Simulation summary

PBEsol predicts that FeGa5 (No. 140) has a magnetic moment per atom of 0.12 μB/atom. r²SCAN gives Cd4MgS2Se3 (No. 160) (uniaxial strain ε = -1.5% along [0001]) a theoretical smallest direct gap of 1.393 eV. PET-MAD-S 1.6 (machine-learned potential) predicts that MoRu8 (No. 139) has a ΔE_f of 0.10 eV per atom. r²SCAN predicts that WZnZr2 (No. 123) has a Zn-site V_zz of -0.83 ×10²¹ V/m², an EFG asymmetry parameter η at the Zn site of 0.00, a magnitude of the Zn quadrupole coupling constant of 2.45 MHz and a highest zero-field quadrupole resonance frequency of the Zn nuclei of 0.736 MHz. r²SCAN gives SrAlGeH (P3m1) an energy above the convex hull of 0.0 meV/atom, a crystal binding energy relative to isolated atoms of 3.51 eV per atom and a crystal density of 4.02 g/cm³. SCAN predicts that CoGaGe (F-43m) has a DOS near E_F (about ±0.2 eV) of 0.602 states/eV per atom and a Fermi-surface average of v_F of 6.300 10⁵ m/s. r2SCAN + spin-orbit coupling gives BaF6LiSc (No. 163) an E_g (r2SCAN+SOC) of 7.90 eV. r²SCAN predicts that InPd3Zr8 (No. 123) (remark: metallic, and in good metals electrons carry most of the heat) has a bulk-to-shear modulus ratio of 2.79, a v_l of 4.78 km s⁻¹, a v_t of 2.35 km s⁻¹, an average sound velocity of 2.64 km s⁻¹, a Debye temperature of 286 K and a minimum lattice thermal conductivity κ_min of 0.70 W m-1 K-1. r²SCAN predicts that CoGaSe8V3 (No. 160) has a √⟨u²⟩ per Cartesian component for Co at 0 K of 0.044 angstrom, a √⟨u²⟩ per Cartesian component for Ga at 0 K of 0.041 angstrom, a √⟨u²⟩ per Cartesian component for V at 0 K of 0.042 angstrom and a √⟨u²⟩ per Cartesian component for Se at 0 K of 0.041 angstrom. HSE06 predicts that the (110) surface of HfTe4 (P4/mcc) (9.2 Å film) has a theoretical bandgap energy of 0.70 eV. r²SCAN predicts that Fe3Co5 (I4mm) has a Fe 3d projected DOS at the Fermi level (states/eV per Fe atom) of 0.47 and a Co 3d projected DOS at the Fermi level (states/eV per Co atom) of 0.71. PBEsol gives Na2Se4SiZn (No. 121) a lowest optical phonon frequency at Γ (imaginary shown as negative) of 75.31 cm-1, a direction-averaged optical dielectric constant of 6.440, a long-wavelength refractive index n_∞ averaged over polarisation directions of 2.538 and a Δn (n_e − n_o) of 0.337. r²SCAN gives Ba2Ga5Sn3 (No. 115) an average Bader volume of Ba of 28.2 Å³, an average Bader volume of Ga of 23.6 Å³ and an average Bader volume of Sn of 30.1 Å³. r2SCAN+U predicts that K2Mn(SeO4)2·2H2O (No. 2) has a magnetic ordering temperature in the mean-field approximation of 16 K and a Weiss temperature θ_W of -16 K. r²SCAN predicts that Sm3Co2Ge3 (Cmcm) has a shortest Co–Ge bond length of 2.40 angstrom and a shortest Sm–Ge bond length of 2.97 angstrom. r²SCAN predicts that La7O30Ta3W4 (No. 2) has an energy above the convex hull of 0.0 meV/atom, a crystal binding energy relative to isolated atoms of 7.07 eV per atom, a crystal density of 7.80 g/cm³ and a formation energy with SOC of -3.232 eV per atom. r²SCAN gives Ba3LaO4 (No. 12) a second-order elastic constant C46 of -3.0 GPa. r²SCAN gives PPtSr (No. 198) a V/N of 21.8 A^3/atom. r2SCAN+U+rVV10 gives Br6CrSnTl (No. 149) a ΔE_f of -0.87 eV per atom. r2SCAN+rVV10 and r2SCAN gives GePdS2Se (No. 12) a mean energy of the longitudinal polar phonons of 39 meV. r2SCAN + spin-orbit coupling gives holes in Bi4O12Ti3 (No. 139) a maximum PF/τ at 300 K of 3.6 ×10¹⁰ W/(m K² s), a maximum PF/τ at 600 K of 7.3 ×10¹⁰ W/(m K² s) and a maximum PF/τ at 900 K of 11 ×10¹⁰ W/(m K² s). r²SCAN gives Au2MoO6Pt (No. 11) a V/N of 16.2 A^3/atom. r²SCAN gives Mg2Si5N8 (Cc) (at 300 K) an a-axis lattice thermal conductivity of a single 100 nm grain of 5.0 W m-1 K-1, a lattice thermal conductivity κ_L of an individual 100 nm crystallite along the b axis of 4.2 W m-1 K-1 and a lattice thermal conductivity along the c axis within a single 100 nm grain of 5.2 W m-1 K-1. r²SCAN gives the (411) facet of As4La3Li3 (No. 220) a specific surface energy of 0.59 J m⁻². r²SCAN predicts that In3O4P (No. 173) has a powder SHG coefficient of 15.7 pm/V, a largest nonlinear optical coefficient d with fundamental and second harmonic polarised in the same direction of 33.9 pm/V and a Miller's delta of 0.082 pm/V. r²SCAN gives CN4Ti5 (No. 71) a shear elastic modulus of 207 GPa, an E-modulus of 501 GPa, a Poisson ratio (ν) of 0.21, a crystal density of 5.32 g/cm³, a bulk modulus of 290 GPa and a universal anisotropy factor A_U of 0.05. In experiments on CN4Ti5 (alloy, Fm-3m), the Young's modulus is 451 GPa (298 K, sound velocity) and the Poisson's ratio is 0.212 (298 K, sound velocity). r2SCAN+U predicts that LaGd2CuO6 (P-1) has a V/N of 13.7 A^3/atom. HSE06 predicts that Ge2Na6Se7 (No. 15) has a theoretical bandgap energy of 2.68 eV. r2SCAN+rVV10 predicts that LaSCl (P4/nmm) has an electron DOS effective mass of 3.0 m_e, an effective density of states in the conduction band at 300 K of 1.3e+20 per cm³, a splitting between the lowest and second-lowest conduction bands of 0.05 eV, a hole effective mass of 1.0 m_e, a hole density-of-states effective mass of 4.0 m_e and an effective DOS N_v (T = 300 K) of 2e+20 per cm³. r2SCAN+rVV10 predicts that AuCsSe4 (No. 63) has a Cs-site V_zz of -9.74 ×10²¹ V/m², an EFG asymmetry parameter η at the Cs site of 0.12, a magnitude of the Cs quadrupole coupling constant of 0.807 MHz, a highest zero-field quadrupole resonance frequency of the Cs nuclei of 0.173 MHz, a Se-site V_zz of -50.0 ×10²¹ V/m² and an EFG asymmetry parameter η at the Se site of 0.77. r2SCAN+rVV10 gives C7H13NO4 (No. 7) a N 2p orbital occupancy per atom of 3.8 and a mean energy of the filled nitrogen 2p states measured from the valence band edge of -4.85 eV. PBEsol gives O4ScTa (No. 65) a ΔE_f of -3.24 eV per atom.